{"formula": "orthorhombic Y2BeO4", "sg": "#62", "xc": "an estimate of Ce³⁺'s light (r²SCAN+U ΔSCF and a learned potential's force constants, scaled to measurement)", "estimated photon energy of 5d → 4f emission from trivalent cerium [eV]": 2.77}
{"formula": "orthorhombic SrSCl", "sg": "#71", "xc": "an estimate of Ce³⁺'s light (r²SCAN+U ΔSCF and a learned potential's force constants, scaled to measurement)", "estimated photon energy of 5d → 4f emission from trivalent cerium [eV]": 2.60}